| formula | space group | theory | result | observed |
|---|---|---|---|---|
| CsNiCr₂O₈ | P1̄ | hybrid DFT (HSE06) | largest magnitude of the magnetisation integrated over one Ni-centred atomic sphere 0.93 Bohr magnetons | - |
| orthorhombic LuMnO₃ | - | hybrid DFT (HSE06) | largest magnitude of the magnetisation integrated over one Mn-centred atomic sphere 3.32 Bohr magnetons | ordered moment 3.37 μB (for Mn, 8 K, neutron powder diffraction) |
| CsK₂ZnF₆ | P2₁/c | hybrid DFT (HSE06) | largest magnitude of the magnetisation integrated over one Zn-centred atomic sphere 0.31 Bohr magnetons; largest magnitude of the magnetisation integrated over one F-centred atomic sphere 0.17 Bohr magnetons | - |
| BaSrRhO₃ | C2/m | hybrid DFT (HSE06) | largest magnitude of the magnetisation integrated over one Rh-centred atomic sphere 0.60 Bohr magnetons; largest magnitude of the magnetisation integrated over one O-centred atomic sphere 0.27 Bohr magnetons | - |
| ordered Rb₀.₅Na₀.₅N₂ | I4₁/amd | hybrid DFT (HSE06) | largest magnitude of the magnetisation integrated over one N-centred atomic sphere 0.16 Bohr magnetons | - |
| Rb₃VOF₅ | I4mm | hybrid DFT (HSE06) | largest magnitude of the magnetisation integrated over one V-centred atomic sphere 0.74 Bohr magnetons | - |
| FeTiRuO6 | P-31c | hybrid DFT (HSE06) | largest magnitude of the magnetisation integrated over one Fe-centred atomic sphere 4.05 Bohr magnetons; largest magnitude of the magnetisation integrated over one Ru-centred atomic sphere 1.55 Bohr magnetons | - |
| LaPtO3 | Pbcm | hybrid DFT (HSE06) | largest magnitude of the magnetisation integrated over one Pt-centred atomic sphere 0.46 Bohr magnetons; largest magnitude of the magnetisation integrated over one O-centred atomic sphere 0.19 Bohr magnetons | - |
| Mn₃CrO₆ | R3̄ | hybrid DFT (HSE06) | largest magnitude of the magnetisation integrated over one Mn-centred atomic sphere 3.39 Bohr magnetons; largest magnitude of the magnetisation integrated over one Cr-centred atomic sphere 2.47 Bohr magnetons | - |
| AgB₂O₄ | I4̄2d | hybrid DFT (HSE06) | largest magnitude of the magnetisation integrated over one Ag-centred atomic sphere 0.54 Bohr magnetons | - |
| La3TiO6 | Cmc21 | hybrid DFT (HSE06) | largest magnitude of the magnetisation integrated over one Ti-centred atomic sphere 0.63 Bohr magnetons | - |
| Ca₂PtRhO₆ | C2/m | hybrid DFT (HSE06) | largest magnitude of the magnetisation integrated over one Rh-centred atomic sphere 0.54 Bohr magnetons; largest magnitude of the magnetisation integrated over one O-centred atomic sphere 0.12 Bohr magnetons | - |
| Bi₂Cr₃O₈ | P6₃mc | hybrid DFT (HSE06) | largest magnitude of the magnetisation integrated over one Cr-centred atomic sphere 2.28 Bohr magnetons; largest magnitude of the magnetisation integrated over one O-centred atomic sphere 0.17 Bohr magnetons | - |
| Na₂AgCaF₆ | P1 | hybrid DFT (HSE06) | largest magnitude of the magnetisation integrated over one Ag-centred atomic sphere 0.64 Bohr magnetons | - |
| MnGa₂TeO₈ | Cmmm | hybrid DFT (HSE06) | largest magnitude of the magnetisation integrated over one Mn-centred atomic sphere 2.63 Bohr magnetons | - |
| CsTlUBr₆ | P3̄1c | hybrid DFT (HSE06) | largest magnitude of the magnetisation integrated over one U-centred atomic sphere 1.95 Bohr magnetons | - |
| Cs₅P₂Br₂ | Cmce | hybrid DFT (HSE06) | largest magnitude of the magnetisation integrated over one P-centred atomic sphere 0.14 Bohr magnetons | - |
| NiPdF₆ | Fm3̄m | hybrid DFT (HSE06) | largest magnitude of the magnetisation integrated over one Ni-centred atomic sphere 1.71 Bohr magnetons | - |
| FeInCr₂O₈ | C2/m | hybrid DFT (HSE06) | largest magnitude of the magnetisation integrated over one Fe-centred atomic sphere 3.96 Bohr magnetons; largest magnitude of the magnetisation integrated over one Cr-centred atomic sphere 0.70 Bohr magnetons | - |
| Mg₂Mn₃O₈ | R3̄m | hybrid DFT (HSE06) | largest magnitude of the magnetisation integrated over one Mn-centred atomic sphere 2.65 Bohr magnetons | - |
| (NH₄)₂Mn₃(P₂O₇)₂·2H₂O | P2₁/c | hybrid DFT (HSE06) | largest magnitude of the magnetisation integrated over one Mn-centred atomic sphere 4.27 Bohr magnetons | - |
| Li3CrO4 | P212121 | hybrid DFT (HSE06) | largest magnitude of the magnetisation integrated over one Cr-centred atomic sphere 0.79 Bohr magnetons | - |
| Cs₂Br₅Cl₁₂ | C2/m | hybrid DFT (HSE06) | largest magnitude of the magnetisation integrated over one Br-centred atomic sphere 0.23 Bohr magnetons | - |
| Li₂CoCr₂O₆ | C2/m | hybrid DFT (HSE06) | largest magnitude of the magnetisation integrated over one Cr-centred atomic sphere 2.11 Bohr magnetons | - |